With MACE-MPA-0 (machine-learned potential), we obtain for Ba₂UP₂O₁₀ (space group C2/m, No. 12) an average volume per atom of 16.4 A^3/atom. As measured, it has a volume of 15.35 Å³/atom (293 K, diffraction). With r2SCAN meta-GGA, we obtain for Ce₂Ni₂Sn (space group Immm, No. 71) a saturation magnetic polarisation J_s of 0.22 T and a Fermi-level spin polarization of 76 %. Calculations on D019 Fe3Ga (space group P63/mmc) (-2% uniaxial strain along [0001]) with r2SCAN meta-GGA yield a D(E) averaged from about 0.2 eV below to about 0.2 eV above E_F of 0.524 states/eV per atom, a spin polarization near the Fermi level of -31.14 % and a largest local magnetic moment (spin contribution) of 2.480 μ_B. Experimentally, unstrained Fe3Ga (Fm-3m) has an ordered moment of 2.5 μB (for Fe). With r2SCAN meta-GGA, we obtain for Ta₄AlC₂P (space group P6̄m2, No. 187) a DOS at E_F with SOC of 0.35 per eV per atom and an atomization energy per atom with SOC of 7.22 eV/atom. Calculations on La₈Rh₂C (space group C2/m, No. 12) with r2SCAN meta-GGA yield a magnetization M of 0.05 μB per atom. Calculations on KRaBiO4 (space group I4mm) with r2SCAN shifted to the HSE06 gap yield a static refractive index n(0) of 2.05, an ε_∞ of 4.18, a refractive index at 589 nm of 2.16, a Δn (long-wavelength limit) of 0.102, a Δn at 589 nm of 0.120 and a photon energy hν at the 1 per micron onset of direct absorption of 2.74 eV. Calculations on La2Rh4Ge3Si (space group P-4m2) with r2SCAN meta-GGA yield a bulk modulus K of 142 GPa. Calculations on ordered K₀.₅Li₀.₅FeCl₄ (space group C2/m, No. 12) with r2SCAN+U+rVV10 yield an energy above the hull (EAH) of 29 meV/atom and a theoretical density of 2.30 g cm⁻³. Calculations on CaCoBN (space group P4/nmm, No. 129) with r2SCAN meta-GGA yield a ρ × λ (worst axis) of 924 ×10⁻¹⁶ Ω m². Calculations on Ni₂PtS₆(2 0 1̄) (space group C2/m, No. 12) (terminated by 3 S over Ni₂Pt, from the bulk band edges) with r2SCAN+rVV10 yield a surface electron affinity of 5.62 eV. With HSE06 with spin–orbit coupling, we obtain for conduction electrons in Zn₂SiO₅ (space group Imm2, No. 44) a maximum PF/τ at 300 K of 3.0 ×10¹⁰ W/(m K² s), a maximum PF/τ at 600 K of 8.2 ×10¹⁰ W/(m K² s) and a maximum PF/τ at 900 K of 15 ×10¹⁰ W/(m K² s). With r2SCAN meta-GGA, we obtain for TiGe₅ (space group P2₁/m, No. 11) a formation enthalpy of -0.13 eV/atom. Calculations on CeRh₃ (space group Pm3̄m, No. 221) with r2SCAN meta-GGA yield a bulk modulus K of 186 GPa. Calculations on CaPtCd (space group Pnma, No. 62) with the Boltzmann equation for a metal (on r2SCAN's electron-phonon coupling, with PBEsol's spin-orbit correction) yield an electron λ_mfp (300 K, r2SCAN, any SOC correction applied) of 13.8 nm, an intrinsic (phonon-limited) resistivity ρ_e-ph at T = 300 K (r²SCAN plus SOC correction, if any) of 14.65 μΩ cm, a r2SCAN resistivity of a square wire of width 8 nm at 300 K, including any spin-orbit correction of 25.8 μΩ cm, a Drude relaxation time at 300 K of 19.5 fs, a ρ_max/ρ_min over directions (r2SCAN, SOC-corrected where applicable) of 1.19 and a ρ_ph(300 K) along the best-conducting direction (r2SCAN, SOC-corrected where applicable) of 13.43 μΩ cm. Calculations on NbOF₃ (niobium oxytrifluoride) (space group P2₁2₁2₁, No. 19) with HSE06 hybrid DFT yield a computed E_g of 5.41 eV. With r2SCAN meta-GGA, we obtain for Rb₂BaPu₂O₇ (space group I4/mmm, No. 139) an effective density of states in the valence band at 300 K of 3.9e+20 cm^-3, a ΔE to next VB (same spin) of 0.26 eV and a magnitude of the VBM offset between spin channels of 0.00 eV. Calculations on the point defect S_F in ordered Sr₀.₅Ca₀.₅F₂ (space group R3̄m, No. 166) (Wyckoff 6c, x = 0, y = 0, z = 0.13) with r2SCAN with HSE06 band edges (remark: further charges may be stable) yield a zero-phonon line energy E_ZPL for capture of a hole by the defect with charge -1 of 4.85 eV, a Franck–Condon shift for hole capture at charge -1 of 1.26 eV, an avg. phonon energy (h⁺ capture at q = -1) of 42 meV, a S (Huang–Rhys, lower bound) for h⁺ capture at q = -1 of 30.5 and a PL band maximum ħω_max for radiative capture of a VBM hole in charge state -1 of 3.59 eV. With r2SCAN meta-GGA, we obtain for La₂Au₂Si₃ (space group Cmcm, No. 63) an ε_2^inter(0.5 eV) of 42, an ε_2^inter(0.75 eV) of 32, an ε_2^inter(1 eV) of 27, an ε_2^inter(1.25 eV) of 23, an ε_2^inter(1.5 eV) of 24 and an ε_2^inter(2 eV) of 24. Calculations on mobile holes (h⁺) in skutterudite cobalt triantimonide with HSE06 with spin–orbit coupling yield a (S²σ/τ)_max at T = 300 K subject to abs(S) ≥ 100 μV/K of 1.3 ×10¹⁰ W/(m K² s) and a (S²σ/τ)_max at T = 600 K subject to abs(S) ≥ 100 μV/K of 33 ×10¹⁰ W/(m K² s). Calculations on C₁₂H₁₂F₆N₂O₄Si (space group P2₁/c, No. 14) with r2SCAN+rVV10 yield an energy above the hull (EAH) of 172 meV/atom, an energy of cohesion of 5.02 eV/atom and a theoretical density of 1.91 g cm⁻³. Calculations on Cu5Sb (space group Cmmm) with r2SCAN meta-GGA yield a shear modulus of elasticity of 41.7 GPa, a Young's modulus of elasticity of 113 GPa, a Poisson ratio (ν) of 0.36, a theoretical density of 9.11 g cm⁻³, an inverse volume compressibility of 130 GPa and an A^U of 0.54. Experiment gives Cu5Sb (horsfordite) a density of 8.81 g/cm³. With HSE12, we obtain for Ti₂ZrCoRh₂ (space group I4mm, No. 107) (remark: doubtful) a largest local magnetic moment (spin contribution) of 1.827 μ_B. Calculations on KSr3Br7 (space group Cmcm) with r2SCAN+rVV10 shifted to the HSE06 gap yield a n_a(589 nm) of 1.74, a b-axis refractive index at 589 nm of 1.74 and a refractive index at 589 nm for light polarized along c of 1.75. With HSE06 hybrid DFT, we obtain for LiSrSb (space group P4/nmm, No. 129) a computed E_g of 1.28 eV. Calculations on ordered Hf₀.₅Zr₀.₅Ge (space group R3̄m, No. 166) (lattice fixed to that of HfTiGe₂) with WC yield a D(E) averaged from about 0.2 eV below to about 0.2 eV above E_F of 0.234 states/eV per atom and a ⟨v_F⟩ of 4.836 10⁵ m/s. With r2SCAN+rVV10, we obtain for BiPtTe (space group P213) a V_zz(Bi) of 55.0 ×10²¹ V/m², an asymmetry parameter of the electric field gradient at Bi of 0.00, a size of the Bi NMR quadrupolar coupling C_Q of 561 MHz, a maximum bismuth nuclear quadrupole resonance (NQR) frequency of 93.5 MHz, a V_zz(Te) of -7.67 ×10²¹ V/m² and an asymmetry parameter of the electric field gradient at Te of 0.00. With HSE06 with spin–orbit coupling, we obtain for conduction electrons in Bi₂O₂S (bismuth oxysulfide) (space group P3̄m1, No. 164) a maximum PF/τ at 300 K of 27 ×10¹⁰ W/(m K² s), a maximum PF/τ at 600 K of 79 ×10¹⁰ W/(m K² s) and a maximum PF/τ at 900 K of 130 ×10¹⁰ W/(m K² s). Calculations on K₂ZnSb(SH)S₃ (space group P1̄, No. 2) with r2SCAN meta-GGA yield an average Bader volume per K atom of 21.9 Å3, an average Bader volume per Zn atom of 13.3 Å3, an average Bader volume per Sb atom of 25.7 Å3, an average Bader volume per H atom of 7.4 Å3 and an average Bader volume per S atom of 33.2 Å3. With r2SCAN+rVV10, we obtain for Cs₂RbH₃ (space group P3̄m1, No. 164) a conduction-band density-of-states effective mass of 1.1 m0, a conduction-band effective DOS at 300 K of 2.8e+19 cm^-3, an E_CB2 − E_CB1 of 0.72 eV, a hole effective mass of 0.86 m0, a m_h* (DOS) of 1.3 m0 and an effective density of states in the valence band at 300 K of 3.6e+19 cm^-3. Calculations on amorphous Se₀.₄Te₀.₂₉Ge₀.₂₄As₀.₀₇ with r2SCAN with HSE06's shift (remark: a learned potential made the glass) yield a refractive index at 1550 nm of 3.141. Calculations on LiFeAs (lithium iron arsenide) (space group P4/nmm, No. 129) with r2SCAN meta-GGA yield a shear modulus of elasticity of 36 GPa and a Young's modulus of elasticity of 87 GPa. With r2SCAN meta-GGA, we obtain for Cs₂HgF₄ (space group I4/mmm, No. 139) an average vibrational frequency of the cesium atoms of 59 cm-1, an average vibrational frequency of the mercury atoms of 96 cm-1 and an average vibrational frequency of the fluorine atoms of 177 cm-1.